Computed values

| crystal | space group | method | result | experimental value |
|---|---|---|---|---|
| LiSc<sub>2</sub>MgHg<sub>4</sub> | R-3m | r²SCAN | energy above hull 0.0 meV/atom; cohesive energy 2.09 eV/atom; states at Fermi level 0.36 per eV per atom; unenhanced Sommerfeld coefficient 6.80 mJ/(mol K²); density 9.57 g/cm³; formation energy with spin-orbit coupling -0.508 eV/atom | - |
| CaLa<sub>2</sub>PdIn<sub>3</sub>Ge<sub>2</sub> | Amm2 | r²SCAN | energy above hull 1 meV/atom; cohesive energy 4.03 eV/atom; states at Fermi level 0.37 per eV per atom; unenhanced Sommerfeld coefficient 7.92 mJ/(mol K²); density 6.89 g/cm³ | - |
| La<sub>6</sub>PdSe<sub>5</sub> | C2/m | r2SCAN+rVV10 | energy above hull 20 meV/atom; cohesive energy 5.62 eV/atom; states at Fermi level 0.46 per eV per atom; unenhanced Sommerfeld coefficient 13.1 mJ/(mol K²); density 6.56 g/cm³ | - |
| Ti<sub>6</sub>MoFe<sub>5</sub> | Cmmm | r²SCAN | energy above hull 50 meV/atom; cohesive energy 4.92 eV/atom; states at Fermi level 0.64 per eV per atom; unenhanced Sommerfeld coefficient 18.1 mJ/(mol K²); density 6.64 g/cm³ | - |
| cubic lutetium dihydride (LuH2) | - | r²SCAN | energy above hull 0.0 meV/atom; cohesive energy 3.76 eV/atom; states at Fermi level 0.18 per eV per atom; unenhanced Sommerfeld coefficient 1.29 mJ/(mol K²); density 9.45 g/cm³ | Sommerfeld coefficient 2.1 mJ/(mol K²) (with about 5% of lutetium metal in the powder, below 7 K, from the heat capacity, on cold-pressed powders), density 9.22 g/cm³ (fluorite) |
| Ta<sub>4</sub>SiB | P4/mcc | r²SCAN | energy above hull 13 meV/atom; cohesive energy 7.75 eV/atom; states at Fermi level 0.34 per eV per atom; unenhanced Sommerfeld coefficient 4.80 mJ/(mol K²); density 14.29 g/cm³; formation energy with spin-orbit coupling -0.651 eV/atom | - |
| Ni<sub>2</sub>Al<sub>5</sub> | P6<sub>3</sub>/mmc | r²SCAN | energy above hull 32 meV/atom; cohesive energy 4.33 eV/atom; states at Fermi level 0.40 per eV per atom; unenhanced Sommerfeld coefficient 6.58 mJ/(mol K²); density 4.31 g/cm³ | - |
| ErCoC<sub>2</sub> | Amm2 | r²SCAN | energy above hull 0.0 meV/atom; states at Fermi level 0.35 per eV per atom; unenhanced Sommerfeld coefficient 3.32 mJ/(mol K²); density 8.98 g/cm³ | - |
| Sc<sub>2</sub>Co<sub>3</sub>Si | R-3m | r²SCAN | energy above hull 37 meV/atom; cohesive energy 4.98 eV/atom; states at Fermi level 0.53 per eV per atom; unenhanced Sommerfeld coefficient 7.56 mJ/(mol K²); density 5.95 g/cm³ | - |
| Zr<sub>3</sub>Ni<sub>5</sub> | Cmcm | r²SCAN | energy above hull 33 meV/atom; cohesive energy 5.46 eV/atom; states at Fermi level 0.68 per eV per atom; unenhanced Sommerfeld coefficient 12.80 mJ/(mol K²); density 7.98 g/cm³ | - |
| BaAg<sub>2</sub>Al<sub>4</sub> | Cmmm | r²SCAN | energy above hull 100 meV/atom; cohesive energy 3.31 eV/atom; states at Fermi level 0.38 per eV per atom; unenhanced Sommerfeld coefficient 6.30 mJ/(mol K²); density 5.09 g/cm³ | - |
| V<sub>5</sub>W<sub>2</sub>Mo<sub>5</sub> | C2/m | r²SCAN | energy above hull 15 meV/atom; cohesive energy 5.73 eV/atom; states at Fermi level 0.59 per eV per atom; unenhanced Sommerfeld coefficient 16.8 mJ/(mol K²); density 10.43 g/cm³; formation energy with spin-orbit coupling -0.105 eV/atom | - |
| Sc4AuC2P | P-6m2 | r²SCAN | energy above hull 82 meV/atom; cohesive energy 5.64 eV/atom; states at Fermi level 0.20 per eV per atom; unenhanced Sommerfeld coefficient 3.84 mJ/(mol K²); density 5.49 g/cm³; formation energy with spin-orbit coupling -0.869 eV/atom | - |
| La<sub>4</sub>NiGa | P2<sub>1</sub>/m | r²SCAN | energy above hull 50 meV/atom; cohesive energy 4.18 eV/atom; states at Fermi level 0.73 per eV per atom; unenhanced Sommerfeld coefficient 10.26 mJ/(mol K²); density 6.31 g/cm³ | - |
| Mn<sub>2</sub>Fe<sub>2</sub>NiIrGa<sub>2</sub> | P-4m2 | r²SCAN | energy above hull 92 meV/atom; cohesive energy 4.39 eV/atom; states at Fermi level 0.62 per eV per atom; unenhanced Sommerfeld coefficient 11.76 mJ/(mol K²); density 10.05 g/cm³; formation energy with spin-orbit coupling -0.229 eV/atom | - |
| Zr5Co2Pd2 | Cmce | r²SCAN | energy above hull 108 meV/atom; cohesive energy 5.47 eV/atom; states at Fermi level 0.73 per eV per atom; unenhanced Sommerfeld coefficient 15.39 mJ/(mol K²); density 7.89 g/cm³ | - |
| CaMg<sub>2</sub>Rh<sub>3</sub>O<sub>8</sub> | R3m | r²SCAN | energy above hull 61 meV/atom; cohesive energy 5.01 eV/atom; states at Fermi level 0.09 per eV per atom; unenhanced Sommerfeld coefficient 2.9 mJ/(mol K²); density 5.35 g/cm³ | - |
| ZrTa<sub>2</sub>Se<sub>6</sub> | C2/m | r2SCAN+rVV10 | energy above hull 41 meV/atom; cohesive energy 5.43 eV/atom; states at Fermi level 0.47 per eV per atom; unenhanced Sommerfeld coefficient 9.99 mJ/(mol K²); density 7.39 g/cm³; formation energy with spin-orbit coupling -1.106 eV/atom | - |
| PdAg<sub>4</sub>Au<sub>4</sub> | I4/mmm | r²SCAN | energy above hull 5 meV/atom; cohesive energy 3.35 eV/atom; states at Fermi level 0.24 per eV per atom; unenhanced Sommerfeld coefficient 5.13 mJ/(mol K²); density 14.35 g/cm³; formation energy with spin-orbit coupling -0.094 eV/atom | - |
| KLiIrBr6 | P-31c | r2SCAN+rVV10 | energy above hull 73 meV/atom; cohesive energy 3.06 eV/atom; states at Fermi level 0.37 per eV per atom; unenhanced Sommerfeld coefficient 7.74 mJ/(mol K²); density 4.41 g/cm³; formation energy with spin-orbit coupling -0.958 eV/atom | - |
| Ba2Ir2In | C2/c | r²SCAN | energy above hull 80 meV/atom; cohesive energy 4.51 eV/atom; states at Fermi level 0.47 per eV per atom; unenhanced Sommerfeld coefficient 5.55 mJ/(mol K²); density 9.45 g/cm³; formation energy with spin-orbit coupling -0.351 eV/atom | - |
| Au<sub>5</sub>Zn<sub>3</sub> | P4/mmm | r²SCAN | energy above hull 8 meV/atom; cohesive energy 2.87 eV/atom; states at Fermi level 0.23 per eV per atom; unenhanced Sommerfeld coefficient 4.32 mJ/(mol K²); density 15.22 g/cm³; formation energy with spin-orbit coupling -0.188 eV/atom | - |
| MnPd<sub>7</sub>Te<sub>2</sub> | I4/mmm | r²SCAN | energy above hull 43 meV/atom; cohesive energy 3.97 eV/atom; states at Fermi level 0.53 per eV per atom; unenhanced Sommerfeld coefficient 12.6 mJ/(mol K²); density 9.85 g/cm³; formation energy with spin-orbit coupling -0.314 eV/atom | - |
| Nb<sub>2</sub>Ni<sub>9</sub>Pd | P4/mmm | r²SCAN | energy above hull 84 meV/atom; cohesive energy 5.05 eV/atom; states at Fermi level 0.43 per eV per atom; unenhanced Sommerfeld coefficient 12.2 mJ/(mol K²); density 9.53 g/cm³ | - |
| La<sub>2</sub>Fe<sub>2</sub>Al | P4/mbm | r²SCAN | energy above hull 235 meV/atom; cohesive energy 4.12 eV/atom; states at Fermi level 0.75 per eV per atom; unenhanced Sommerfeld coefficient 8.80 mJ/(mol K²); density 6.17 g/cm³ | - |
| ScNi<sub>4</sub>Al | F-43m | r²SCAN | energy above hull 32 meV/atom; cohesive energy 4.84 eV/atom; states at Fermi level 0.75 per eV per atom; unenhanced Sommerfeld coefficient 10.56 mJ/(mol K²); density 6.76 g/cm³ | - |
| Rh<sub>2</sub>InGa<sub>2</sub> | P4/mbm | r²SCAN | energy above hull 89 meV/atom; cohesive energy 4.32 eV/atom; states at Fermi level 0.26 per eV per atom; unenhanced Sommerfeld coefficient 3.00 mJ/(mol K²); density 9.76 g/cm³ | - |
| Pu<sub>2</sub>TcH<sub>6</sub> | Fm-3m | r²SCAN | energy above hull 20 meV/atom; cohesive energy 3.48 eV/atom; states at Fermi level 1.06 per eV per atom; unenhanced Sommerfeld coefficient 22.50 mJ/(mol K²); density 10.07 g/cm³; formation energy with spin-orbit coupling -0.490 eV/atom | - |
| LaCu<sub>2</sub>GaAl | P4/nmm | r²SCAN | energy above hull 71 meV/atom; cohesive energy 4.05 eV/atom; states at Fermi level 0.65 per eV per atom; unenhanced Sommerfeld coefficient 7.65 mJ/(mol K²); density 6.48 g/cm³ | - |
| TbH3 | P-3c1 | r²SCAN | energy above hull 0.0 meV/atom; states at Fermi level 0.004 per eV per atom; unenhanced Sommerfeld coefficient 0.036 mJ/(mol K²); density 6.94 g/cm³ | TbH3 (hexagonal, P-3c1): density 6.81 g/cm³ |
| Zr2PdZn6 | P-3m1 | r²SCAN | energy above hull 66 meV/atom; cohesive energy 3.04 eV/atom; states at Fermi level 0.50 per eV per atom; unenhanced Sommerfeld coefficient 10.62 mJ/(mol K²); density 7.85 g/cm³ | - |
| Ag<sub>2</sub>Au<sub>6</sub>In | C2/m | r²SCAN | energy above hull 19 meV/atom; cohesive energy 3.28 eV/atom; states at Fermi level 0.27 per eV per atom; unenhanced Sommerfeld coefficient 5.67 mJ/(mol K²); density 15.63 g/cm³; formation energy with spin-orbit coupling -0.089 eV/atom | - |